Simulation summary

r2SCAN meta-GGA gives Ca2OTe (P4/nmm, no. 129) a C11 of 86.6 GPa, a C12 of 82.2 GPa, a C13 of 19.4 GPa, a C33 of 102 GPa, a C44 of 21.4 GPa and a C66 of 63.9 GPa.
r2SCAN+rVV10 predicts that Bi3Ba8Sb2 (Cmmm, no. 65) has a 5p-projected electron count per Ba site in the occupied bands of 6.0, a Ba 5p-band center vs. EF (occupied states) of -14.58 eV, a 6s-projected electron count per Bi site in the occupied bands of 1.8, a Bi 6s-band center vs. EF (occupied states) of -10.31 eV, a 6p-projected electron count per Bi site in the occupied bands of 4.9 and a Bi 6p-band center vs. EF (occupied states) of -1.84 eV.
GGA-PBEsol gives CsRb2LuI6 (R3) a min. optical phonon freq. at Γ (imag. as negative) of 24.53 cm⁻¹, a direction-averaged optical dielectric constant of 3.117, a long-wavelength refractive index n∞ averaged over polarisation directions of 1.766 and a ne − no of -0.002.
r2SCAN meta-GGA gives BiInPd6 (P4/mmm, no. 123) a K0 of 153 GPa.
r2SCAN meta-GGA gives manganese germanium nitride (Pna21, no. 33) an AFM–PM transition temperature TN of 483 K, a magnetic ordering temperature in the mean-field approximation of 791 K, an asymptotic Curie temperature of -912 K, a spin wave (SW) bandwidth WSW of 87 meV, a highest magnon speed of 29 km/s and a minimum magnon velocity v_min of 20 km/s. Experiment gives it a Néel temperature of 175 °C (approximate).
r2SCAN+U gives CrTbTeO6 (P-31c, no. 163) (300 K) a median mean free path of heat carriers of 47 nm, a median group velocity of heat-carrying phonons of 2.9 km/s and a median lifetime of the phonons responsible for heat conduction of 15 ps.
HSE06 hybrid DFT gives Ag2RbAsS4 (I-42m, no. 121) a frequency of the highest optical mode at Γ calculated with the HSE06 hybrid functional, neglecting LO–TO splitting of 414 cm⁻¹, a HSE06 differential Raman cross section per unit volume of the most intense peak between 150 and 450 cm⁻¹ of 2134.1 10⁻⁹ per cm and steradian, a HSE06-calculated total Raman efficiency S_tot in the 150–450 cm⁻¹ window without LO lines of 4318.9 10⁻⁹ per cm and steradian, an integrated intensity of the strongest Raman peak between 150 and 450 cm⁻¹ relative to the whole spectrum (HSE06) of 46 % and a HSE06 frequency of the most intense Raman mode in the 150–450 cm⁻¹ range of 385 cm⁻¹.
r2SCAN meta-GGA gives Rh5CoNb2 (Amm2, no. 38) a K0 of 255 GPa.
BEEF-vdW predicts that a (0 1 0)-oriented Ir3ZrMg2 surface (Cmmm, no. 65) (13.4 Å slab) has a computed energy band gap of 0.00 eV.
r2SCAN meta-GGA predicts that Ti3NbZn2 (Cmmm) has a DOS at the Fermi level of 0.95 per eV per atom.
GGA-PBEsol predicts that Hg4S3Te (P-4m2) has a modulus of rigidity (Hill average) of 12.99 GPa, a Hill Young's modulus EH of 36.11 GPa, a c11 of 81.69 GPa, a c12 of 35.11 GPa, a c13 of 48.56 GPa and a c33 of 63.36 GPa.
r2SCAN-L predicts that AgNi7 (Fm-3m, no. 225) (in the unit cell of Pd7Ag) has a net spin moment of 0.64 μB per atom.
r2SCAN+rVV10 predicts that C30H14CuF8O4 (P-1) has a net spin moment of 0.02 μB per atom.
HSE06 hybrid DFT gives Al5C3N (P63mc, no. 186) (ε_[11-20] = +1%, uniaxial) a computed energy band gap of 1.62 eV. Measurements on unstrained Al5C3N (alloy, P63/mmc) find a band gap of 2.2 eV.
r2SCAN+rVV10 predicts that cadmium diarsenide (I4122, no. 98) (temperature: 300) has a phonon thermal conductivity along the c axis at 300 K from r2SCAN Boltzmann transport calculations of 5.51 W/(m·K).
r2SCAN meta-GGA gives Sn6Nb6Y (Immm, no. 71) an optical reflectivity R at 450 nm of 44 %, an optical reflectivity R at 550 nm of 48 %, an optical reflectivity R at 633 nm of 51 % and an optical reflectivity R at 650 nm of 52 %.
r2SCAN+U gives NiTlNaF6 (P-31c, no. 163) (300 K) a 3rd-order/2nd-order force ratio in percent for thermal displacements with classical statistics of 22, a four-phonon scattering as a percentage of all scattering of heat-carrying phonons of 12 and a percentage contribution of tunneling to thermal conductivity of 18.
r2SCAN meta-GGA predicts that the (10-10) surface of Ti3W3Al2 (R32) (4.1 Å film) has an average nearest-neighbor distance of 2.529 Å, a distance between the top and bottom atomic planes of the slab of 2.837 Å and a smallest interatomic separation of 2.457 Å.
HSE12s gives Cd4MgAgLa (P4/mmm, no. 123) a min. optical phonon freq. at Γ (imag. as negative) of 26.12 cm⁻¹.
HSE06 hybrid DFT gives CsPmCr2O8 (P-3m1) (remark: 4f levels left out) a computed energy band gap of 4.07 eV.
r2SCAN with HSE06 band edges gives calcium on the tellurium site in CaTe2O5 (P21/c, no. 14) (Wyckoff position 4e at (0.35, 0.14, 0.49)) (remark: further charges may be stable) a 0–0 transition energy for electron capture starting from charge state -1 of 2.68 eV, a Franck–Condon shift for electron capture at charge -1 of 1.18 eV, an avg. phonon energy (e⁻ capture at q = -1) of 55 meV, a lower-bound Huang-Rhys factor for capture of an electron by the defect with charge -1 of 21.6, a classical activation energy for non-radiative electron capture by a centre of charge -1 of 0.48 eV and an emission peak energy for radiative electron capture in charge state -1 of 1.50 eV.
r2SCAN meta-GGA predicts that Ir3Ru2Gd2B4 (Fmmm, no. 69) has a magnitude of the Gd spin magnetic moment with spin-orbit coupling of 7.06 Bohr magnetons, a magnitude of the Ru spin magnetic moment with spin-orbit coupling of 0.21 Bohr magnetons and a total ms (with SOC) of 13.79 μB per formula unit.
r2SCAN+rVV10 predicts that a (0 0 1)-oriented RuBiO5 surface (P1, no. 1) (O-terminated, with O and O beneath, from the bulk band edges) has a CBM depth below vacuum of 6.64 eV.
r2SCAN meta-GGA gives OsK3Cs2O6 (C2/m, no. 12) an electron effective mass in a direction tilted 4 degrees from the a axis of 2.8 m_0, an effective mass of electrons at an angle of 4° to the normal of the ab plane of 9.4 m_0 and an effective electron mass in the b direction of 20 m_0.
r2SCAN meta-GGA predicts that Au2ZnAl2 (Pmmn) has a C44 of 53.9 GPa, a C55 of 55.9 GPa and a C66 of 20.4 GPa.
r2SCAN meta-GGA predicts that the CoSi/In2AsP(110) contact has an interfacial energy γ of 1.67 J m-2.
r2SCAN meta-GGA gives Y2Pd3AuGe4 (P-4m2) an optical reflectivity R at 450 nm of 42 %, an optical reflectivity R at 550 nm of 46 %, an optical reflectivity R at 633 nm of 57 % and an optical reflectivity R at 650 nm of 58 %.
MACE-MPA-0 (machine-learned potential) gives Mn3TiLa2B4 (C222, no. 21) a volume per atom of 14.3 A^3/atom.
r2SCAN meta-GGA predicts that Cu2AuSiSe4 (I-42m) has a real part of the relative permittivity at 633 nm of 6.5 and an optical dielectric constant (imaginary part, 633 nm) of 0.80.
r2SCAN meta-GGA predicts that InAl2Pt9 (P-3m1, no. 164) (remark: without LO-TO splitting) has a highest optical phonon frequency at Γ of 230 cm⁻¹.
r2SCAN meta-GGA predicts that Mn3Ti (Cm, no. 8) has a K0 of 73 GPa.
r2SCAN+U shifted to the HSE06 gap gives Co3OF5 (P-1, no. 2) a computed offset of the absorption onset above the band gap of 0.15 eV, an energy at which direct absorption first reaches 10 per micrometre of 2.72 eV, a direct contribution to the absorption coefficient at 589 nm of 0.00 per μm and an ideal solar cell efficiency for a 0.5 μm thick absorber with direct absorption only of 9.0 %.